First-principles data

r²SCAN run on NiPd3Zn4 [I4/mmm] finished: formation energy from the elements = -0.48 eV per atom
r²SCAN run on Y3ScAg2 [P4/mmm] finished: formation energy from the elements = -0.18 eV per atom
r2SCAN+U+rVV10 run on Na2LiMnBr6 [P1] finished: μ_0M_s = 0.18 T
HSE run on LaPdGa [P-6m2], neutral H interstitial defect, 36-atom cell finished: DOS near E_F (about ±0.4 eV) = 0.598 states/eV per atom
r2SCAN+rVV10 run on HgCd35Te24Se12 [P-4m2] finished: computed minimum direct energy gap = 0.74 eV
r2SCAN with HSE06 band edges run on Ag2Ta4O11 [R-3c], interstitial O finished: (0/−2) thermodynamic transition level above the valence band edge = 1.47 eV, (0/−2) thermodynamic transition level below the conduction band edge = 2.66 eV
r2SCAN+rVV10 run on Sr2Bi2O2Te3 [C2/m] finished: root-mean-square displacement of Sr along one axis at 0 K = 0.044 Å, root-mean-square displacement of Bi along one axis at 0 K = 0.036 Å, root-mean-square displacement of O along one axis at 0 K = 0.060 Å, root-mean-square displacement of Te along one axis at 0 K = 0.043 Å
r²SCAN run on Nb5Fe3 [I4/mcm] finished: magnetic moment = 0.16 Bohr magnetons per atom
PET-OMAD-S (machine-learned potential) run on Hg5ZnS2Te4 [P3m1], on the lattice of Cd5ZnS2Te4 finished: minimum optical phonon frequency ω_min at the Γ point (imaginary modes negative) = 11.20 cm-1
HSE run on Ag2CdGeTe2Se2 [C2] finished: computed band gap = 0.79 eV
r2SCAN+rVV10 run on Mg2Ga2WO4(OH)2Se2 [P3m1] finished: density = 5.74 g/cc, energy relative to competing phases = 85 meV per atom, E_coh = 4.84 eV per atom
r²SCAN run on BaPd3Si5 [P213] finished: formation energy from the elements = -0.38 eV per atom
r2SCAN, against HSE06's band edges run on Ba3SrTi4O12 [I4mm], K at the Ba position finished: donor transition level below the conduction band minimum = 3.03 eV, acceptor level position above E_v = 0.29 eV, deepest defect transition level, from the nearer of the VBM and CBM = 0.29 eV
r2SCAN+rVV10 run on C9H7BrCuN3O2 [P-1] finished: V/N = 10.2 Å^3/atom [experiment: volume 11.33 Å³/atom (298 K, diffraction)]
GGA-PBEsol run on MgYAu2 [P4/mmm] finished: bulk elastic modulus = 89 GPa
r²SCAN run on SrAu4In4 [P42/nmc] finished: formation energy from the elements = -0.44 eV per atom
HSE run on Ag4TeF10 [I4/m] finished: size of the largest magnetic moment inside any silver atomic sphere = 0.34 μB, size of the largest magnetic moment inside any fluorine atomic sphere = 0.19 μB
HSE06 + SOC run on kesterite Ag2ZnSnTe4, electron transport finished: absolute Seebeck coefficient S(T = 600 K) at doping level N = 1e+18 cm⁻³ = -391 μV/K, absolute Seebeck coefficient S(T = 600 K) at doping level N = 1e+19 cm⁻³ = -232 μV/K, absolute Seebeck coefficient S(T = 600 K) at doping level N = 1e+20 cm⁻³ = -120 μV/K, absolute Seebeck coefficient S(T = 600 K) at doping level N = 1e+21 cm⁻³ = -50 μV/K
r²SCAN run on Fe2Pd4CuPt [Cmmm], at 8 GPa finished: unit cell dimension a = 5.415 Å, cell length b = 7.340 Å, c = 5.444 Å, density = 12.22 g/cc, average nearest-neighbor distance = 2.648 Å, shortest bond length from Pt to its first coordination sphere = 2.671 Å
rVV10 run on WSnS2Se2 [P-6m2] finished: formation energy from the elements = -0.30 eV per atom
r²SCAN run on ScCuAuAl [F-43m] finished: Fermi-level density of states = 0.38 per eV per atom
HSE run on non-crystalline SiO2-Al2O3-TiO2 (molar ratio 80.9:9.3:9.8) (remark: a learned potential made the glass) finished: computed bandgap energy with band tails included = 4.848 eV
r²SCAN run on Cu4P [I-42m] finished: avg. Bader charge (Cu) = 0.17 e, avg. Bader charge (P) = -0.67 e
r²SCAN run on PtAg5Zn6 [Immm] finished: real dielectric function ε_1(633 nm) = -16, absorptive part ε_2 of the complex permittivity for 633 nm light = 3.6